Within r2SCAN+rVV10 with HSE06 band edges, a SnS/ZrSe₂ van der Waals heterostructure (remark: unreliable, as it has next to no gap) is found to have a ΔE_c (top layer relative to the bottom layer) of 1.548 eV. Within r2SCAN+rVV10, the (110) surface of tetragonal InTe [I4/mcm] (ending in half a plane of In over Te) is found to have an outward relaxation of surface In atoms relative to the slab center of -0.41 angstrom. Within r2SCAN+rVV10, Ac2 Br2 Ge1 [R3̄m] is found to have an occupied Ge 4p band center relative to the valence band maximum of -0.57 eV, an occupation n_4p per Br atom of 5.3 and an occupied Br 4p band center relative to the valence band maximum of -4.01 eV. Within r2SCAN+rVV10 with dielectric-dependent hybrid r2SCAN band edges, Fd-3m Si(110) on F-43m SiGe(110), fit 2 (remark: this method missed its lab check) is found to have a ΔE_v (film relative to the substrate) of -0.39 eV and a ΔE_c (film relative to the substrate) of -0.29 eV. In the lab, the interface of Si with Si0.5Ge0.5 shows a valence band offset of 360 meV (Si0.5Ge0.5's edge is the higher, film, strained, on unstrained Si (y = 0), error 60 meV, in situ x-ray photoemission) and a conduction band offset of 130 meV (Si0.5Ge0.5's edge is the higher, film, strained, on Si0.75Ge0.25 buffer, error 60 meV, in situ x-ray photoemission). Within r2SCAN+rVV10, a SbI₃/phosphorene van der Waals heterostructure is found to have an E_b of 13.51 meV/Å², a separation between the two sheets of 3.615 angstrom and an interface dipole potential step of -0.06 eV. The B_C defect in C1 N4 Si2 [Aea2] was studied in r2SCAN with HSE06 band edges (remark: further charges may be stable), where its zero-phonon line energy E_ZPL for capture of an electron by the defect with charge 0 equals 3.48 eV, its structural relaxation energy after a defect of charge 0 captures an electron equals 0.63 eV, its mean energy of the phonons coupled to electron capture by a center of charge 0 equals 107 meV, its lower bound on the HR factor for electron capture at charge 0 equals 5.9, its classical electron capture barrier ΔE_b (initial charge 0) equals 3.20 eV and its peak photon energy emitted if electron capture by the 0 charge state is radiative equals 2.85 eV. Within DFT (r2SCAN), Cu3 Ga2 Y1 [Cmmm] is found to have a volume of 15.4 Å3/atom. Within r2SCAN+D3(BJ), C5 Fe1 O5 [C2/c] (pressure: 4 GPa) (remark: doubtful) is found to have an effective mass of electrons of 3.47 m_e. Within DFT (r2SCAN), Ni4 Sn1 [Imma] is found to have a smallest nickel–nickel separation d_min of 2.34 angstrom and a minimum Ni–Sn interatomic distance of 2.57 angstrom. Ba2 F6 O1 Sn1 [Cc] was studied in DFT (r2SCAN), where its frequency ω of the strongest infrared-active mode equals 799 1/cm, its integrated IR intensity (strongest peak) equals 389 km/mol, its total IR intensity equals 2680 km/mol and its highest infrared-active longitudinal optical mode frequency equals 832 1/cm. Within r2SCAN+U and HSE06, Ca1 Co1 F5 [C2/c] is found to have a highest infrared-active longitudinal optical mode frequency of 700 1/cm. Within DFT (r2SCAN), Ba1 Hf6 N9 [R3̄] is found to have a formation energy from the elements of -1.69 eV atom⁻¹. V4InAlC2 [P-6m2] (at 9 GPa) was studied in WC, where its average DOS within approximately ±0.2 eV of the Fermi level equals 0.590 states/eV per atom. Within DFT-LDA, a thin film exposing the (001) face of As2 Hf1 Ni1 (about 13 Å thick, orientation given in the ordered crystal's axes, with antimony in place of the outermost arsenic) is found to have an average DOS within approximately ±0.2 eV of the Fermi level of 0.449 states/eV per atom. silver aluminium oxide [Pna2₁] was studied in DFT (r2SCAN) (remark: without LO-TO splitting), where its highest-frequency Γ mode without LO–TO splitting equals 870 1/cm. Experimentally, AgAlO2 (3-layer polytype, R-3m) has a highest zone-centre phonon of 711 cm⁻¹ (powder, Raman). Within r2SCAN+rVV10, As2 Se4 Sn1 [R3̄m] is found to have a modulus of elasticity in shear of 25.3 GPa, a Young modulus of 63.2 GPa, a Poisson ratio (ν) of 0.25, a D_calc of 5.79 g cm⁻³, a K of 38.4 GPa and an elastic anisotropy index Aᵁ of 1.2. Within DFT (r2SCAN), C1 Ge1 N1 Zr3 [P3̄m1] is found to have a formation energy from the elements of -1.22 eV atom⁻¹. A substitutionally disordered alloy of HfSe₁.₈₇₅S₁.₁₂₅ [P2₁/m] was studied in hybrid DFT (HSE06), where its computed band gap with SOC equals 1.35 eV, its computed smallest direct band-gap energy E_g,dir equals 1.61 eV and its computed band gap bowing parameter equals 0.35 eV. Within r2SCAN with HSE06 band edges, the Seᵢ defect in Ag1 Se2 Tm1 [P2₁2₁2₁] is found to have a zero-phonon line energy E_ZPL for capture of a hole by the defect with charge -2 of 1.11 eV, a lattice relaxation energy for hole capture by the -2 charge state of 0.64 eV, an avg. phonon energy (h⁺ capture at q = -2) of 11 meV, a lower-bound estimate of the Huang–Rhys parameter S for hole trapping in charge state -2 of 59.4, a classical energy barrier for hole capture by multiphonon emission at charge -2 of 0.09 eV and a peak emission energy E_em for hole capture at charge -2 (if radiative) of 0.47 eV. C₁₅H₁₂N₂O₂S [P2₁] was studied in r2SCAN+rVV10, where its E_above_hull equals 210 meV atom⁻¹, its cohesive energy equals 5.18 eV atom⁻¹ and its D_calc equals 1.49 g cm⁻³. Ag1 Se2 Te1 [I4mm] was studied in DFT (r2SCAN), where its occupation n_4p per Se atom equals 4.4 and its Se 4p-band center vs. E_F (occupied states) equals -3.43 eV. TiCoBi [F-43m] was studied in DFT-LDA, where its formation energy from the elements equals -0.40 eV atom⁻¹. Within HSE06+D3, Cd1 Cs2 Pb1 [Cmcm] is found to have a computed energy gap of 0.46 eV. Within hybrid DFT (HSE06), La4 S4 Te3 [C2/m] is found to have a clamped-ion dielectric permittivity ε(∞) of 6.41, a refractive index (RI) of 2.53, a n_max − n_min of 0.228, a reflectivity below the band gap of 0.188 and an electronic polarizability α_e of 54.2 Å³ per formula unit.